First-principles data

We ran r2SCAN meta-GGA on zirconium dialuminide (ZrAl₂) in Cmmm and found that its magnetic moment is 0.00 μB/atom.
When N on O's site in thortveitite (Sc2Si2O7) in C2/m (site 4i at 0.39 0 0.72) is calculated with r²SCAN with HSE06 band edges (remark: further charges may be stable), the ZPL position for electron capture by a center of charge 0 is 3.43 eV, the lattice relaxation energy for electron capture by the 0 charge state is 1.42 eV, the avg. phonon energy (e⁻ capture at q = 0) is 73 meV, the lower limit of the Huang-Rhys parameter for electron capture at q = 0 is 19.6, the classical ΔEb for nonradiative electron capture at charge 0 is 0.71 eV and the PL band maximum ħω_max for radiative capture of a CBM electron in charge state 0 is 2.01 eV.
When Ca₂Ir₄GeSi₃ in P-4m2 is calculated with r2SCAN meta-GGA, the bulk modulus K is 163 GPa.
We ran r2SCAN meta-GGA on gurimite (barium orthovanadate) (external pressure of 12 GPa) and found that its average volume per atom is 14.1 Å³/atom. Experimentally, Ba3V2O8 (R-3m) at ambient pressure has a volume of 15.79 Å³/atom (diffraction).